DFT results

CaMn(CO3)2 (R-3)
functional: r²SCAN+U
Mn 3d orbital occupancy per atom: 5.2
band center ε_3d − E_VBM of occupied Mn states: -2.00 eV
C 2p orbital occupancy per atom: 1.4
band center ε_2p − E_VBM of occupied C states: -6.96 eV
O 2p orbital occupancy per atom: 4.9
band center ε_2p − E_VBM of occupied O states: -4.13 eV

monoclinic TcCd8Zn7Si16P32 (C2, No. 5)
functional: DFT (r2SCAN)
average volume per atom: 20.0 Å^3/atom

trigonal CaAgAlF6 (P-31c, No. 163)
functional: DFT (r2SCAN)
average Bader volume of Ag: 19.4 Å3
average Bader volume of Ca: 12.3 Å3
average Bader volume of Al: 3.0 Å3
average Bader volume of F: 14.2 Å3

La5Zn2Sn (I4/mcm)
functional: DFT (r2SCAN)
local magnetic moment on Zn: 0.09 μB

trigonal PaP2O6F2 (P-3m1, No. 164)
functional: r²SCAN+rVV10
O 2p orbital occupancy per atom: 4.8
band center ε_2p − E_VBM of occupied O states: -6.02 eV
F 2p orbital occupancy per atom: 5.3
band center ε_2p − E_VBM of occupied F states: -8.33 eV

cubic Co21Sn2B6 (Fm-3m, No. 225)
functional: r²SCAN+DMFT at 600 K with a fixed double counting, paramagnetic, from the conductivity under 0.5 eV
plasma energy from the DMFT conductivity integrated up to 0.5 eV: 4.70 eV

MgNi2O4 (Cm)
functional: r²SCAN+U
modulus of rigidity (G): 66.2 GPa
Young modulus: 177 GPa
Poisson's ratio σ: 0.34
crystallographic density Dx: 4.92 g/cm3
bulk modulus (K): 179 GPa
Ranganathan–Ostoja-Starzewski anisotropy index: 1.1

trigonal barium metavanadate (BaV2O6) (P-31m, No. 162)
functional: DFT (r2SCAN)
modulus of rigidity (G): 30.4 GPa
Young modulus: 82.6 GPa
Poisson's ratio σ: 0.36
crystallographic density Dx: 4.54 g/cm3
bulk modulus (K): 85.0 GPa
Ranganathan–Ostoja-Starzewski anisotropy index: 6.2
experiment: BaV2O6 (C222): bulk modulus 50 GPa (powder X-ray diffraction in a diamond anvil cell below 4 GPa)

Ba2WO5 (Pnma), Ba vacancy, site 4c at 0.02 0.25 0.21, in the growth that favours it most
functional: r²SCAN with HSE06 band edges
remark: further charges may be stable
formation energy ΔEf with the Fermi level at the center of the bandgap: 1.13 eV

tetragonal K3CdBr5 (I4/mcm, No. 140)
functional: r²SCAN+rVV10
electron effective mass in the ab plane: 0.49 m₀
electron m* (∥ c): 0.44 m₀

CoAl2O4 (P3m1)
functional: hybrid DFT (HSE06)
theoretical energy gap: 4.38 eV
experiment: CoAl2O4 (Fd-3m): band gap 3.9 eV (powder, nanostructure, diffuse reflectance)

Mn2Cm3Sb3O14 (R-3m)
functional: r²SCAN+U
theoretical energy gap: 1.34 eV

Co3SiAl2 (P4/mmm)
functional: HSE12
remark: doubtful
wavenumber of the lowest-lying optical phonon at the Brillouin zone centre (negative if imaginary): 141.0 cm-1

orthorhombic HfZrPt (Fmmm, No. 69)
functional: DFT (r2SCAN)
magnitude of the Zr quadrupole coupling constant: 45.9 MHz
highest-frequency Zr NQR line: 13.0 MHz

monoclinic NaAgZn2Br6 (C2/c, No. 15)
functional: r²SCAN+rVV10
sodium electric field gradient (Vzz): -0.55 ×10²¹ V/m²
EFG asymmetry (Na): 0.27
magnitude of the Na quadrupole coupling constant: 1.39 MHz
highest-frequency Na NQR line: 0.701 MHz
silver electric field gradient (Vzz): -1.12 ×10²¹ V/m²
EFG asymmetry (Ag): 0.74

monoclinic KAgYCl5 (C2/c, No. 15)
functional: r²SCAN+rVV10 shifted to the HSE06 gap
n∞: 1.72
optical permittivity ε_opt: 2.97
refractive index n (λ = 589 nm): 1.75
long-wavelength birefringence: 0.032
optical birefringence at 589 nm: 0.036
V-number: 36